1. Sc₄ZrAu₅ (space group R-3m, rhombohedral): r2SCAN formation energy per atom -0.8 eV per atom
2. ZrTi3Sb2P2 (space group P3m1): r2SCAN formation energy per atom -1.1 eV per atom
3. Ba4CoFeN4 (space group P21/m): HSE06 formation energy per atom -0.5 eV per atom
4. Ti₇VC₄ (space group R3m, rhombohedral): PBEsol formation energy per atom -0.7 eV per atom
5. L12 FePd₃ (space group Pm-3m, cubic): r2SCAN formation energy per atom -0.2 eV per atom; vs measured: formation enthalpy = -63.99 kJ/mol (high-temperature direct synthesis calorimetry)
6. BaNiZnAl₂ (space group I4mm, tetragonal): HSE06 formation energy per atom -0.2 eV per atom
7. BePb₄S₃Se₂ (space group I4/mmm, tetragonal): HSE06 formation energy per atom -0.5 eV per atom
8. Ba₂GeS₄ (space group P2₁/m, monoclinic): PET-OMat-S (machine-learned potential) formation energy per atom -1.5 eV per atom
9. Ta₀.₂₂₂V₀.₇₇₈Si₂ (space group P6₂22, hexagonal), randomly substituted solid solution: r2SCAN formation energy per atom -0.4 eV per atom
10. NbCo₄Ti₅ (space group P4/mmm, tetragonal): r2SCAN (remark: doubtful: it includes the strain energy of another functional's geometry) formation energy per atom -0.3 eV per atom
11. BaZrZnAs₃ (space group P2₁/m, monoclinic): r²SCAN+rVV10 formation energy per atom -1.0 eV per atom
12. Sc₃Ni₇Al₂ (space group R-3m, rhombohedral): r2SCAN formation energy per atom -0.5 eV per atom